C<sub>19</sub>H<sub>12</sub>O<sub>2</sub>S<sub>2</sub> (C2/c) was studied in r2SCAN+rVV10 shifted to the HSE06 gap, where its refractive index at 589 nm for light polarized along b equals 1.80, its n (λ = 589 nm, E at 31° to a) equals 2.09 and its refractive index (589 nm, 50° from c) equals 2.35.
Within DFT (r2SCAN), Fe<sub>5</sub>Si<sub>3</sub> (I4/mcm) is found to have a shear modulus G of 108 GPa, a Young's modulus of 273 GPa, a Poisson's ratio ν of 0.26, a crystallographic density D<sub>x</sub> of 6.67 g/cm3, a hydrostatic bulk modulus of 187 GPa and a universal anisotropy index A^U of 0.36. Experiment gives Fe5Si3 (Mn5Si3 type, P63/mcm) a density of 6.46 g/cm³. Experiment gives Fe5Si3 (P63/mcm) a Young's modulus of 225 GPa (polycrystal, 273 K, flexural resonance) and a bulk modulus of 172 GPa (Synchrotron XRD to 96 GPa).
Within r2SCAN with HSE06 band edges, Al incorporated on the Ge sublattice (Al<sub>Ge</sub>) in Mg<sub>2</sub>Ge<sub>3</sub>O<sub>8</sub> (C2/m) (site 2a at 0 0 0) (remark: further charges may be stable) is found to have a zero-phonon line (ZPL) for electron capture at q = 0 of 3.78 eV, a Franck-Condon shift d<sub>FC</sub> for capture of an electron by a center of charge 0 of 1.49 eV, a mean phonon energy of the q → q − 1 electron-capture transition with q = 0 of 66 meV, a HR factor S, lower limit (e⁻ capture, charge state 0) of 22.5, a classical barrier for nonradiative electron capture in the 0 charge state of 0.88 eV and a PL peak position for radiative electron capture by the 0 charge state of 2.29 eV.
Within DFT (r2SCAN), MgS (P63mc) (at 600 K) is found to have a κ<sub>ph</sub> ∥ a of 14 W/(m K), a lattice contribution to the b-axis thermal conductivity of 14 W/(m K) and a lattice thermal conductivity along [001] of 11 W/(m K).
Within hybrid DFT (HSE06), Mo incorporated on the In sublattice complexed with C incorporated on the O sublattice (Mo<sub>In</sub>–C<sub>O</sub>) in bixbyite diindium trioxide (Ia-3) (remark: a level of C_O–Mo_In may be missing) is found to have a metastable (4+/5+) thermodynamic transition level above the valence band edge of 1.14 eV, a metastable (4+/5+) thermodynamic transition level below the conduction band edge of 1.47 eV, a metastable (3+/4+) thermodynamic transition level above the valence band edge of 0.89 eV, a metastable (3+/4+) thermodynamic transition level below the conduction band edge of 1.72 eV, a metastable (2+/3+) thermodynamic transition level above the valence band edge of 2.04 eV and a metastable (2+/3+) thermodynamic transition level below the conduction band edge of 0.56 eV.
LiTl<sub>3</sub>Zr<sub>3</sub>S<sub>8</sub> (R-3m) was studied in DFT (r2SCAN), where its mean Bader basin volume V<sub>Bader</sub> of Li equals 3.7 Å³, its mean Bader basin volume V<sub>Bader</sub> of Tl equals 29.3 Å³, its mean Bader basin volume V<sub>Bader</sub> of Zr equals 12.6 Å³ and its mean Bader basin volume V<sub>Bader</sub> of S equals 28.9 Å³.
LiCa<sub>2</sub>CuN<sub>2</sub> (P4<sub>2</sub>/mnm) was studied in DFT (r2SCAN), where its mean Bader charge on lithium atoms equals 0.85 e, its mean Bader charge on calcium atoms equals 1.43 e, its mean Bader charge on copper atoms equals 0.05 e and its mean Bader charge on nitrogen atoms equals -1.88 e.
Within DFT (r2SCAN), LaYCu<sub>2</sub>Ga<sub>2</sub> (P-3m1) is found to have an atomic volume of 21 Å^3/atom.
C<sub>6</sub>H<sub>7</sub>N<sub>3</sub>O<sub>2</sub> (P2<sub>1</sub>/c) was studied in r2SCAN+rVV10, where its E<sub>hull</sub> equals 319 meV atom⁻¹, its cohesive energy (E<sub>coh</sub>) equals 4.75 eV/atom and its crystallographic density D<sub>x</sub> equals 1.60 g/cm3.
AgAuF6 (P312) (at 300 K) was studied in DFT (r2SCAN), where its κ<sub>L</sub> equals 1.3 W/(m K), its monoisotopic lattice thermal conductivity equals 1.3 W/(m K), its lattice contribution to the thermal conductivity with 100 nm grains equals 1.2 W/(m K), its lattice thermal diffusivity equals 0.54 mm²/s, its heat capacity at constant volume (C<sub>v</sub>) equals 2.43 MJ/(m³ K) and its anharmonic phonon line width in % of frequency (heat-capacity-weighted average) equals 5.9.
VAl<sub>28</sub> (I-43m) was studied in DFT (r2SCAN), where its net magnetization equals 0.0 μ_B/atom.
Within the study of a defect (r2SCAN, along one configuration coordinate), N incorporated on the O sublattice (N<sub>O</sub>) in Zn<sub>2</sub>Mo<sub>3</sub>O<sub>8</sub> (P6<sub>3</sub>mc) is found to have a full width at half maximum of the defect emission at 300 K of 0.52 eV and a Huang-Rhys factor of the defect of 11.0.
Within DFT (r2SCAN), TiMnGe (P-62m) is found to have a hyperbolic bandwidth of 0.00 eV and an avg. Im ε<sub>inter</sub> for λ from 800 to 2500 nm of 28.
NdSbTe (P4/nmm) was studied in r2SCAN+rVV10, where its density of electronic states at ε<sub>F</sub> equals 0.19 per eV per atom.
P63/mmc Ti2AlN(0001) on P42/mnm SnO2(100) was studied in r2SCAN+rVV10 with HSE06 band edges (remark: this method failed a lab check: a barrier's change between two metals on one substrate), where its φ<sub>Bn</sub> equals -0.531 eV and its φ<sub>Bp</sub> equals 3.38 eV.
Within r2SCAN with HSE06 band edges, the Ca<sub>5</sub>Si<sub>3</sub>/Si(110) interface, with interfacial Er (remark: this method failed its lab check; 4f levels left out) is found to have a φ<sub>Bn</sub> of 0.36 eV and a φ<sub>Bp</sub> of 0.76 eV.
Within DFT (r2SCAN), CaCu2GaAl (Imm2) is found to have an optical reflectivity R at 450 nm of 43 %, an optical reflectivity R at 550 nm of 67 %, an optical reflectivity R at 633 nm of 70 % and an optical reflectivity R at 650 nm of 72 %.
Within r2SCAN+D4, WTeSe (C2/m) is found to have an energy per unit area required to peel a layer from the bulk of 18.5 meV/Å^2, an isolated-layer ionization energy IE (work function if metallic) of 4.694 eV, an areal magnetization of an isolated monolayer of 0 μB per nm², a calculated E<sub>g</sub>(monolayer) − E<sub>g</sub>(bulk) of 0.00 eV and a vacuum level difference across the freestanding monolayer of 0.00 eV.
The 119Sn Mössbauer effect in Pd<sub>2</sub>Pt<sub>2</sub>Sn (C2/m) was studied in DFT (r2SCAN), where its δ(Sn) relative to CaSnO<sub>3</sub> or SnO<sub>2</sub> equals 1.23 mm/s, its Sn Mössbauer ΔE<sub>Q</sub> equals 0.23 mm/s, its V<sub>zz</sub> at the Sn nucleus equals -2.77 ×10²¹ V/m² and its EFG asymmetry parameter η at the Sn site equals 0.07.
Within DFT (r2SCAN), chalcopyrite magnesium silicon nitride is found to have a Frohlich constant for electrons of 0.931, an electron polaron binding energy E<sub>p</sub> of 97 meV, an e⁻ polaron eff. mass of 0.50 m0, a Fröhlich polaron coupling constant for holes of 1.85, a hole polaron stabilization energy of 195 meV and a polaron mass for holes of 2.3 m0.
CsAcO2 (R-3m) was studied in DFT (r2SCAN), where its E<sub>hull</sub> equals 0.0 meV atom⁻¹, its cohesive energy (E<sub>coh</sub>) equals 5.20 eV/atom, its crystallographic density D<sub>x</sub> equals 7.10 g/cm3 and its formation energy with SOC equals -2.730 eV/atom.
RbCuTe (P-6m2) was studied in TASK, where its average electron effective mass equals 0.15 m0.
BaSn<sub>3</sub>O<sub>4</sub> (P-62c) was studied in DD-PBE0, where its calculated direct band gap equals 2.741 eV.
Within r2SCAN+U, Mn<sub>2</sub>GaO<sub>4</sub> (P4<sub>1</sub>22) is found to have a max. atomic-sphere spin moment m<sub>s</sub> of 4.01 μ_B and an energy by which the best altermagnetic configuration is favored over the best non-altermagnetic one of -2.3 meV per magnetic atom.
Within DFT (r2SCAN), ScTi<sub>5</sub> (C2/c) is found to have a formation energy from the elements of 0.1 eV/atom.
a magnetoplumbite-type strontium hexagallate(10-10) slab was studied in the study of adsorption in HSE06 (starting from r2SCAN's structures), where its E<sub>ads</sub>(F) from HSE06 equals 0.41 eV.
Within PBEsol+DMFT, TiCoSi (P4/nmm) (at 10 GPa) is found to have a maximum dynamically screened moment of a d shell in the paramagnetic state of 0.155 μ_B, a maximum instantaneous local moment of a d shell of 1.625 μ_B and a quasiparticle mass renormalization of 1.237.
Within SCAN, TaNiCuAl (F-43m) is found to have a density of states within about 0.2 eV of the Fermi energy of 0.428 states/eV per atom and an average electron speed at the Fermi level of 4.788 10⁵ m/s.
Within DFT (r2SCAN), TmVO4 (I41/amd) (at 300 K) is found to have an a-axis κ<sub>ph</sub> within one 100 nm crystallite of 4.8 W/(m K), a κ<sub>L</sub> ∥ b (within one 100 nm grain) of 4.8 W/(m K) and a c-axis lattice thermal conductivity of a single 100 nm grain of 6.3 W/(m K).
Within r2SCAN+rVV10, Cs2BaUSe4 (P2/m) is found to have a formation energy from the elements of -1.8 eV/atom.
Within r2SCAN+U+rVV10, Fe2Cr3O12 (R-3) is found to have a crystallographic density D<sub>x</sub> of 3.09 g/cm3.
Within DFT (r2SCAN), Li2IrPtCd2In2 (P-4m2) is found to have a density of electronic states at ε<sub>F</sub> of 0.32 per eV per atom.